formula  symmetry  system  experiment  functional  remark  result
Sc6AsP2Te3  C2/m, No. 12  -  -  r2SCAN  -  plasma energy ħω_p 3.51 eV; root mean square (RMS) electron velocity on the Fermi surface 4.74 ×10⁵ m/s; resistivity–mean free path product (ρλ) 19.5 ×10⁻¹⁶ Ω m²; minimum unscreened plasma frequency 2.05 eV; maximum plasma frequency 4.08 eV; ρλ along the most favorable axis 14.3 ×10⁻¹⁶ Ω m²
In2AlPSb2  Cm, No. 8  -  -  r2SCAN  -  formation energy from the elements -0.3 eV per atom
Y3InTe2  Immm, No. 71  -  -  r2SCAN+rVV10  -  incompressibility 61 GPa
Ga2S3  Imm2  N on S's site, site 4d at 0 0.33 0.24  -  r2SCAN with HSE06 band edges  further charges may be stable  E(0/-) - E_VBM 0.65 eV; E_CBM - E(0/-) 1.94 eV
Cr8O21 (011) surface  P-1, No. 2  -  -  r2SCAN+U  -  surface energy σ 0.3 J/m^2
V2OF7  Pc, No. 7  -  -  r2SCAN+U+rVV10  -  calculated Eg^dir 1.40 eV
Yb7Ni4InGe12  P4/m, No. 83  -  -  r2SCAN  -  magnetization 0.007 T; electron spin polarisation at εF -8 %
As2S5  Fdd2  -  -  r2SCAN0  -  calculated Eg (direct) 4.126 eV
Ba3Mg4O7  Immm, No. 71  -  -  PBEsol  -  lowest optical-branch frequency at the BZ center (negative for an imaginary mode) -278.4 1/cm
SbS  P-3m1, No. 164  electrons  -  r2SCAN with spin–orbit coupling  The undoped crystal's own electrons and holes change the coefficient by 10 μV/K or more up to 10¹⁹ per cm³ at 300 K, up to 10²⁰ at 600 K and up to 10²⁰ at 900 K, and the second set's often at heavier doping and lower temperature too. Those values hang on the gap, and on giving electrons and holes the same relaxation time. r2SCAN usually makes a gap too narrow. HSE06 gives these bands a gap of 0.05 eV  thermoelectric power (TEP) at room temperature with doping of 1e+18 per cubic centimetre -57 uV/K; thermoelectric power (TEP) at room temperature with doping of 1e+19 per cubic centimetre -65 uV/K; thermoelectric power (TEP) at room temperature with doping of 1e+20 per cubic centimetre -26 uV/K; thermoelectric power (TEP) at room temperature with doping of 1e+21 per cubic centimetre -41 uV/K
hexagonal C(0001)/β-BaO2H2(001) junction  -  -  -  r2SCAN+rVV10  this method failed a lab check: work of separation  work of separation (WoS) 0.28 J/m^2
cubic perovskite BaSnO3  -  point defect Sn_i  -  r2SCAN with HSE06 band edges  further charges may be stable  E_ZPL (hole capture, initial charge +3) 1.54 eV; relaxation energy E_rel (hole capture, initial charge +3) 0.86 eV; average phonon energy for hole capture in charge state +3 55 meV; luminescence band width at room temperature for capture of a hole by the defect with charge +3 0.58 eV
a-Si0.44Al0.33Ca0.23O0.642N0.642  -  -  -  r2SCAN+rVV10  a learned potential made the glass  harmonic phonon specific heat at 100 K 0.231 kJ/(kg K); harmonic phonon specific heat at 150 K 0.388 kJ/(kg K); harmonic phonon specific heat at 200 K 0.524 kJ/(kg K); harmonic phonon specific heat at 250 K 0.635 kJ/(kg K); harmonic phonon specific heat at room temperature 0.726 kJ/(kg K); harmonic phonon specific heat at 400 K 0.855 kJ/(kg K)
MgMn2V2O8  Amm2, No. 38  -  -  r2SCAN+U  -  average electron effective mass 3.90 mₑ
V6NiGa  Pm-3, No. 200  -  -  r2SCAN  -  optical reflectivity at a wavelength of 589 nm 66.76 %; refractive index at a wavelength of 589 nm 3.131; optical constant k at λ = 589 nm 4.540; refractive index at a wavelength of 193 nm 1.051; optical constant k at λ = 193 nm 2.349
film of YSn3 on AlN(10-10)  -  -  -  r2SCAN  -  specific interface energy γi 1.08 J/m^2
LaAu2AlGe  P4/nmm, No. 129  -  -  r2SCAN  -  DOS(EF) (with SOC) 0.34 per eV per atom
TiNi2Zn  Fm-3m  -  -  r2SCAN  -  total magnetic moment per atom 0.0 μB per atom
Mg2(BO3)F  Pnma, No. 62  -  -  r2SCAN  -  slope of the VB edge energy vs. temperature at room temperature in a fixed cell 0.60 meV/K; zero-point renormalization of the valence band maximum at fixed lattice parameters 760 meV; fixed-lattice ΔE_VBM(300 K) 856 meV
MgSO4  Pnma, No. 62  -  MgSO4 (Cmcm): density 2.93 g/cm³, bulk modulus 64.11 GPa (neutron powder diffraction to 6.4 GPa at room temperature)  r2SCAN  -  modulus of elasticity in shear 49.5 GPa; modulus of elasticity 122 GPa; lateral contraction ratio ν 0.23; density 2.93 g/cm³; modulus of hydrostatic compression 73.3 GPa; universal elastic anisotropy index 0.27
TlMnTiCl6  Cc  -  -  r2SCAN+U+rVV10 shifted to the HSE06 gap  -  calculated absorption onset relative to the band gap 0.17 eV; threshold energy for direct absorption of 10 per micrometer 4.62 eV; linear absorption coefficient (direct transitions, 589 nm) 0.00 per μm; ideal solar conversion efficiency of a 0.5 micron thick PV cell without phonon-assisted absorption 4.9 %
PtGe2O4  P21/c, No. 14  -  -  mTASK  -  photon energy at which the absorption coefficient reaches 10 μm⁻¹ 3.005 eV; optical reflectivity at a wavelength of 589 nm 18.64 %; refractive index at a wavelength of 589 nm 2.501; optical constant k at λ = 589 nm 0.200; refractive index at a wavelength of 193 nm 2.288; optical constant k at λ = 193 nm 0.969
CsH  Pm-3m, No. 221  +3% biaxial strain in the (111) plane  unstrained CsH (Fm-3m): volume 32.40 Å³/atom (diffraction)  vdW-DF-C09  -  atomic volume 27 Å3/atom
film of PtTe on GaN(0001)  -  -  -  r2SCAN  -  specific interface energy γi 0.86 J/m^2